Calculated properties

Formula	Symmetry	Case	expt.	Method	Remark	Result
orthorhombic WCo3	Pmmn, #59	-	-	r²SCAN	-	phonon entropy S_ph(50 K) 6.4 J/(mol K); phonon entropy S_ph(100 K) 30.0 J/(mol K); phonon entropy S_ph(200 K) 78.4 J/(mol K); phonon entropy S_ph(298 K) 113.6 J/(mol K); phonon entropy S_ph(600 K) 180.4 J/(mol K); phonon entropy S_ph(1000 K) 230.4 J/(mol K)
trigonal Zr2V2PtSe10	P3m1, #156	-	-	PBEsol+DMFT	-	coefficient of the T-linear term in the electronic heat capacity 77.61 mJ/(mol K²)
monoclinic PtSb	P21/m, #11	-	PtSb (P63/mmc): formation enthalpy -105 kJ/mol (298.15 K, direct synthesis calorimetry)	r²SCAN	-	formation energy relative to the convex hull 82 meV per atom; cohesive energy E_c 4.47 eV/atom; density of states at the Fermi level 0.43 per eV per atom; γ_band 2.02 mJ/(mol K²); D_calc 13.15 g/cm³; ΔH_f (incl. SOC) -0.319 eV/atom
Rb4O	Cmmm	-	-	r2SCAN+rVV10, harmonic	-	high-to-low edge ratio of the lowest-lying vibrational band gap at the r2SCAN level (1 if no gap opens) 1.54; r2SCAN-calculated energy of zero-point motion 16.3 meV per atom; S_vib(298 K, r2SCAN) 272.5 J/(mol K)
tetragonal Pt2Ni4Al3Ge3	I4/mmm, #139	-	-	PBEsol+DMFT	-	coefficient of the T-linear term in the electronic heat capacity 10.06 mJ/(mol K²)
tetragonal Sc3NbRu4	I4/mmm, #139	-	-	r²SCAN	-	formation energy relative to the convex hull 0.0 meV per atom; cohesive energy E_c 6.08 eV/atom; density of states at the Fermi level 0.39 per eV per atom; γ_band 7.28 mJ/(mol K²); D_calc 8.16 g/cm³
Hf4Co2In4Sn	P2/m	-	-	r²SCAN	-	formation energy relative to the convex hull 15 meV per atom; cohesive energy E_c 4.68 eV/atom; density of states at the Fermi level 0.37 per eV per atom; γ_band 9.7 mJ/(mol K²); D_calc 10.71 g/cm³; ΔH_f (incl. SOC) -0.338 eV/atom
hexagonal Zr2Ta3Ru	P63/mmc, #194	-	-	r²SCAN	-	formation energy relative to the convex hull 0.0 meV per atom; cohesive energy E_c 7.19 eV/atom; density of states at the Fermi level 0.49 per eV per atom; γ_band 6.96 mJ/(mol K²); D_calc 11.87 g/cm³; ΔH_f (incl. SOC) -0.275 eV/atom
LaCoRuB2	I-4m2	-	-	r²SCAN	-	formation energy relative to the convex hull 34 meV per atom; cohesive energy E_c 5.95 eV/atom; density of states at the Fermi level 0.24 per eV per atom; γ_band 2.85 mJ/(mol K²); D_calc 7.30 g/cm³
cubic Y12Ni6Zn	Im-3, #204	-	-	r²SCAN	-	formation energy relative to the convex hull 16 meV per atom; cohesive energy E_c 4.42 eV/atom; density of states at the Fermi level 1.02 per eV per atom; γ_band 45.4 mJ/(mol K²); D_calc 5.44 g/cm³
tetragonal AgNiP	P4/nmm, #129	on the lattice of MgNiP	-	PBEsol+DMFT	-	coefficient of the T-linear term in the electronic heat capacity 5.331 mJ/(mol K²)
orthorhombic BaCu2S3	Immm, #71	-	-	r²SCAN	-	formation energy relative to the convex hull 54 meV per atom; cohesive energy E_c 4.07 eV/atom; density of states at the Fermi level 0.49 per eV per atom; γ_band 6.84 mJ/(mol K²); D_calc 4.93 g/cm³
tetragonal TiAu2	I4/mmm, #139	-	-	PBEsol+DMFT	-	coefficient of the T-linear term in the electronic heat capacity 6.894 mJ/(mol K²)
hexagonal Ta2PtAl3	P63/mmc, #194	-	-	r²SCAN	-	formation energy relative to the convex hull 0.0 meV per atom; cohesive energy E_c 6.09 eV/atom; density of states at the Fermi level 0.28 per eV per atom; γ_band 3.96 mJ/(mol K²); D_calc 11.47 g/cm³; ΔH_f (incl. SOC) -0.696 eV/atom
tetragonal ZrCoZn5	P4/mmm, #123	-	-	PBEsol+DMFT	-	coefficient of the T-linear term in the electronic heat capacity 13.839 mJ/(mol K²)
monoclinic (NH4)2SrFe(CN)6·2H2O	C2/c, #15	-	-	r2SCAN+rVV10	-	constant-volume heat capacity at 50 K 87 J/(mol K); constant-volume heat capacity at 100 K 195 J/(mol K); constant-volume heat capacity at 200 K 336 J/(mol K); constant-volume heat capacity at 298 K 408 J/(mol K); constant-volume heat capacity at 600 K 516 J/(mol K); constant-volume heat capacity at 1000 K 597 J/(mol K)
monoclinic Cs5TlCl6	C2/m, #12	-	-	r2SCAN+rVV10	-	phonon entropy S_ph(50 K) 160 J/(mol K); phonon entropy S_ph(100 K) 320 J/(mol K); phonon entropy S_ph(200 K) 514 J/(mol K); phonon entropy S_ph(298 K) 631 J/(mol K); phonon entropy S_ph(600 K) 839 J/(mol K); phonon entropy S_ph(1000 K) 991 J/(mol K)
Sc2RuAg3	P4/mmm	-	-	r²SCAN	-	formation energy relative to the convex hull 12 meV per atom; cohesive energy E_c 4.19 eV/atom; density of states at the Fermi level 0.34 per eV per atom; γ_band 4.86 mJ/(mol K²); D_calc 8.00 g/cm³
Fe3Ge	Pm-3m	+2% uniaxial strain along [001], other dimensions held	-	PBEsol+DMFT	-	coefficient of the T-linear term in the electronic heat capacity 105.24 mJ/(mol K²)
orthorhombic Ba3Fe3O8	Amm2, #38	-	-	r2SCAN+U	-	formation energy relative to the convex hull 62 meV per atom; density of states at the Fermi level 0.06 per eV per atom; γ_band 2.0 mJ/(mol K²); D_calc 5.87 g/cm³
triclinic BaAg2SbCl8	P-1, #2	-	-	r2SCAN+rVV10	-	formation energy relative to the convex hull 100 meV per atom; cohesive energy E_c 3.12 eV/atom; density of states at the Fermi level 0.28 per eV per atom; γ_band 8.0 mJ/(mol K²); D_calc 3.77 g/cm³; ΔH_f (incl. SOC) -1.300 eV/atom
monoclinic Sc3IrC4	C2/m, #12	-	-	r²SCAN	-	formation energy relative to the convex hull 0.0 meV per atom; cohesive energy E_c 6.83 eV/atom; density of states at the Fermi level 0.17 per eV per atom; γ_band 3.20 mJ/(mol K²); D_calc 6.71 g/cm³; ΔH_f (incl. SOC) -0.625 eV/atom
tetragonal NaTl4F12	I4/mmm, #139	-	-	r²SCAN	-	formation energy relative to the convex hull 73 meV per atom; cohesive energy E_c 3.25 eV/atom; density of states at the Fermi level 0.08 per eV per atom; γ_band 3.1 mJ/(mol K²); D_calc 5.89 g/cm³; ΔH_f (incl. SOC) -2.038 eV/atom
tetragonal CaAgF4	I4/mcm, #140	-	-	r²SCAN	-	constant-volume heat capacity at 50 K 25.8 J/(mol K); constant-volume heat capacity at 100 K 68.4 J/(mol K); constant-volume heat capacity at 200 K 115.2 J/(mol K); constant-volume heat capacity at 298 K 131.4 J/(mol K); constant-volume heat capacity at 600 K 144.6 J/(mol K); constant-volume heat capacity at 1000 K 147.6 J/(mol K)
monoclinic Au2CuAl	Cm, #8	-	-	r²SCAN	-	formation energy relative to the convex hull 21 meV per atom; cohesive energy E_c 3.82 eV/atom; density of states at the Fermi level 0.25 per eV per atom; γ_band 2.36 mJ/(mol K²); D_calc 13.23 g/cm³; ΔH_f (incl. SOC) -0.256 eV/atom
Ta2MnFe	Fm-3m	(110) surface, 6.4 Å film	-	PBEsol+DMFT	-	coefficient of the T-linear term in the electronic heat capacity 24.848 mJ/(mol K²)
monoclinic InGa2Al2	C2/m, #12	-	-	r²SCAN	-	formation energy relative to the convex hull 67 meV per atom; cohesive energy E_c 2.98 eV/atom; density of states at the Fermi level 0.32 per eV per atom; γ_band 3.80 mJ/(mol K²); D_calc 5.12 g/cm³
trigonal TlCr2Br6	P-31m, #162	-	-	r2SCAN+U+rVV10	-	formation energy relative to the convex hull 57 meV per atom; density of states at the Fermi level 0.37 per eV per atom; γ_band 7.74 mJ/(mol K²); D_calc 4.75 g/cm³; ΔH_f (incl. SOC) -0.903 eV/atom
orthorhombic CrSi2	Fddd, #70	-	-	PBEsol+DMFT	-	coefficient of the T-linear term in the electronic heat capacity 0.282 mJ/(mol K²)
non-crystalline (La2O3)0.333(HfO2)0.533(PbO)0.133	-	-	-	r2SCAN+rVV10	a learned potential made the glass	vibrational entropy at 300 K 3.01 k_B per atom; energy of zero-point motion 55.1 meV per atom
monoclinic La2YGa2	C2/m, #12	-	-	r²SCAN	-	formation energy relative to the convex hull 68 meV per atom; cohesive energy E_c 4.08 eV/atom; density of states at the Fermi level 0.65 per eV per atom; γ_band 7.65 mJ/(mol K²); D_calc 5.89 g/cm³
orthorhombic Mn2TeSe2	Immm, #71	-	-	r²SCAN	-	formation energy relative to the convex hull 137 meV per atom; cohesive energy E_c 3.37 eV/atom; density of states at the Fermi level 0.39 per eV per atom; γ_band 4.55 mJ/(mol K²); D_calc 5.56 g/cm³; ΔH_f (incl. SOC) -0.615 eV/atom